Computed values

When MgCo6AsP3 (Amm2) is calculated with r2SCAN, the cell volume per atom is 11.5 Å³/atom.
When KScF4 (C2/m) is calculated with r2SCAN, the cell volume per atom is 16.7 Å³/atom. In experiments on it, the volume is 16.71 Å³/atom (293 K, diffraction).